Experimental results

Measurements on NaO3 (Imm2, 8 atoms per cell, diffraction) yield a volume of the unit cell of 106.6 Å³.
By experiment, one obtains for MnNb4S8 (P63/mmc, 26 atoms per cell, diffraction) a volume of the unit cell of 478 Å³.
Measurements on C8H4FN3O3 (P-1, 38 atoms per cell, 293 K, diffraction) yield a volume of the unit cell of 401.7 Å³.
By experiment, one obtains for LiMoPO6 (Pbcn, 72 atoms per cell, 293 K, diffraction) a volume of the unit cell of 944.8 Å³.
Measurements on CaCu3Ti4O12 (cubic double perovskite, Im-3, 40 atoms per cell, ceramic, X-ray diffraction) yield a volume of the unit cell of 404.2 Å³.
Measurements on ZnF2 (rutile, P42/mnm, Z = 2) yield a volume of the unit cell of 69.95 Å³.
By experiment, one obtains for ThIrGe (TiNiSi-type orthorhombic, Pnma, 12 atoms per cell, 300 K, powder XRD) a volume of the unit cell of 244.1 Å³.
Measurements on ThMn2Si2 (I4/mmm, 10 atoms per cell, diffraction) yield a volume of the unit cell of 169.7 Å³.